First-principles data

With phonons at Γ and the response to a field (r2SCAN+rVV10), we obtain for tin selenohypodiphosphate (space group P2₁/c) (temperature: 600, bands: hse06, carriers: electrons, doping: 19) an ε_static as supplied to AMSET of 41.3 and an effective PO phonon energy ħω_PO of 14 meV. Calculations on MnGaAm₃S₇ (space group P6₃) with r2SCAN meta-GGA yield a N(EF) of 0.47 per eV per atom. When CdTiO3 (Pnma) is measured, the band gap is 2.8 eV (powder, diffuse reflectance). With DD-r2SCANH, we obtain for cadmium titanate (space group I4/mcm) a calculated min. direct gap of 3.381 eV. With r2SCAN with HSE06's shift, we obtain for a-B₀.₅₃Al₀.₃₅Zn₀.₁₂O₁.₄₄ (remark: a learned potential made the glass) a calculated Tauc gap energy ET of 6.146 eV and a real part of the refractive index at 633 nm of 1.598. Calculations on TiV2Te6 (space group P-1) with r2SCAN+rVV10 yield a modulus of the V atomic spin moment with SO coupling of 1.60 μ_B and a net spin magnetic moment including spin–orbit interaction of 2.83 μB per formula unit. Calculations on vivianite (Fe₃(PO₄)₂·8H₂O) with r2SCAN+U+rVV10 yield a mean force-constant self-term for Fe of 180 N/m, a mean force-constant self-term for H of 259 N/m, a mean force-constant self-term for P of 990 N/m and a mean force-constant self-term for O of 442 N/m. With r2SCAN with spin–orbit coupling, we obtain for KGaSi₃O₈ feldspar (space group P-1) a band gap Eg including spin-orbit coupling (r2SCAN) of 5.33 eV. Calculations on Al₅N₂As₃ (space group Imm2) with mBEEF yield a cell volume per atom of 16.7 A^3/atom. Calculations on a neutral vacant potassium site in KLi₂As (space group Pmmn) (K-rich regime) with r2SCAN meta-GGA yield a defect formation energy without geometry optimisation of 2.00 eV. Calculations on a neutral vacant copper site (4-fold site) in La₂Cu₃Ga₄Al (space group P-4m2) (30-atom host supercell) with HSE06 hybrid DFT yield a D(E) averaged from about 0.4 eV below to about 0.4 eV above EF of 0.386 states/eV per atom. With HSE06 hybrid DFT, we obtain for a (110)-oriented surface of Cu₂GaAlSe₂S₂ (space group C2) (top layer Cu, then S, Cu, Se and Al, from the bulk band edges) a VBM depth below vacuum of 5.83 eV. Calculations on C6H7NO3 (space group P21/m) with HSE03 (remark: doubtful) yield a hole effective mass (harmonic mean over directions) of 2.460 m0. Calculations on LaNiCu₄ (space group P-6m2) with r2SCAN meta-GGA yield a plasma energy ħω_p of 4.0 eV, an rms Fermi velocity of 0.46 ×10⁶ m/s, a density of states at the Fermi level for both spins of 0.45 per eV per atom, a total e–ph coupling constant of 0.28, a transport e-ph coupling strength (λtr) of 0.30 and a phonon energy at which the cumulative transport electron-phonon coupling reaches half its total of 13 meV. With r2SCAN meta-GGA, we obtain for Co₂Sn₃S₃ (space group R-3) a calculated smallest direct gap of 0.76 eV. Calculations on TlCoZrS₃ (space group P2₁/m) with r2SCAN meta-GGA yield a Curie-Weiss temperature θCW of -331 K. With DFT (PBEsol), we obtain for TiMo₂ (space group Fd-3m) a cell volume per atom of 16.4 A^3/atom. With r2SCAN+U, we obtain for Sr8V6O19 (space group C2) a valence-band effective DOS at room temperature of 6.4e+19 cm^-3, an energy offset ΔE to the next same-spin valence band of 0.26 eV and a magnitude of the VBM offset between spin channels of 0.29 eV. Calculations on amorphous Nb93Si7 oxide with r2SCAN+rVV10 (remark: a learned potential made the glass) yield a longitudinal sound velocity of 4.28 km/s and a vT of 2.46 km/s. Calculations on YAcNpO₆ (space group P-31c) with r2SCAN shifted to the HSE06 gap yield a no(589 nm) of 2.05 and a c-axis refractive index at 589 nm of 1.93. Calculations on cubic LaPd₃(100) on a rock-salt LiI(100) substrate with r2SCAN+rVV10 (remark: this method failed a lab check: work of separation) yield a work of separation W_sep of 0.97 J/m^2. Calculations on C8H20AuClN4O2 (space group C2/c) with r2SCAN+rVV10 shifted to the HSE06 gap yield a refractive index at 589 nm normal to the bc plane of 1.68, a RI at 589 nm (along b) of 1.72 and a c-axis refractive index at 589 nm of 1.80. Calculations on RuSbO₄ (space group P2₁/c) with r2SCAN meta-GGA yield a number of electrons in occupied 2p states per O atom of 5.0 and an occupied O 2p band center relative to the valence band maximum of -5.29 eV. With r2SCAN meta-GGA, we obtain for ZrGaAl (space group Pnma) a shear modulus G of 80.6 GPa, a modulus of elasticity in tension of 197 GPa, a transverse contraction ratio of 0.22, a ρ_calc of 5.91 g/cc, a bulk modulus of elasticity of 119 GPa and an elastic anisotropy index Aᵁ of 0.10. Calculations on Mg₂Ag₅Al (space group P4/mmm) with DFT-LDA yield a bulk elastic modulus of 106 GPa. Calculations on Au₂SbTe (space group R-3m) with r2SCAN meta-GGA yield a ΔHf of -0.03 eV/atom. Calculations on AgMnTaS4 (space group Imma) with r2SCAN meta-GGA (remark: metallic, and in good metals electrons carry most of the heat) yield a B/G of 3.53, a longitudinal sound velocity vL of 4.17 km/s, a shear sound velocity of 1.89 km/s, an average elastic wave velocity vm of 2.13 km/s, a characteristic Debye temperature Θ of 232 K and a lower limit of lattice thermal conductivity of 0.59 W m⁻¹ K⁻¹. Calculations on a-B₀.₄₆Al₀.₂₈Si₀.₂₆OxNy (N/(N+O) = 0.5) with r2SCAN+rVV10 (remark: a learned potential made the glass) yield a volumetric mass density of 2.523 g/cc, a modulus of elasticity in tension of 121.379 GPa, an avg. CN of cations of 3.580, an average distance between bonded atoms of 1.643 Å and a formation energy of -1.864 eV/atom. Calculations on NbFeNi₂ (space group I4/mmm) with r2SCAN meta-GGA yield a number of electrons in occupied 4d states per Nb atom of 4.5, an occupied Nb 4d band center relative to the Fermi level of -3.18 eV, a number of electrons in occupied 3d states per Fe atom of 6.7, an occupied Fe 3d band center relative to the Fermi level of -2.87 eV, a number of electrons in occupied 3d states per Ni atom of 8.8 and an occupied Ni 3d band center relative to the Fermi level of -2.40 eV. With HSE06 with spin–orbit coupling, we obtain for mobile electrons in Y₂SnF₈ (space group C2/m) a S at carrier concentration 1e+18 cm⁻³ and T = 900 K of -712 uV/K, a S at carrier concentration 1e+19 cm⁻³ and T = 900 K of -514 uV/K, a S at carrier concentration 1e+20 cm⁻³ and T = 900 K of -320 uV/K and a S at carrier concentration 1e+21 cm⁻³ and T = 900 K of -155 uV/K. With HSE06 hybrid DFT, we obtain for ThCr2Si2-type SrCo₂Si₂ a D(E) averaged from about 0.2 eV below to about 0.2 eV above EF of 0.201 states/eV per atom. With r2SCAN meta-GGA, we obtain for a (111)-oriented surface of La₄As₃ (space group I-43d) an E_surf of 0.98 J/m^2. With r2SCAN+rVV10, we obtain for Fr₂NpI₆ (space group Fm-3m) an E_above_hull of 0.0 meV atom⁻¹, a ρ_calc of 5.76 g/cc and a formation energy with SOC of -1.479 eV/atom.